| Element | Atomic electron affinity (eV) |
|---|---|
| astatine | 2.42 |
| argon | unbound |
| thallium | 0.32 |
| neon | unbound |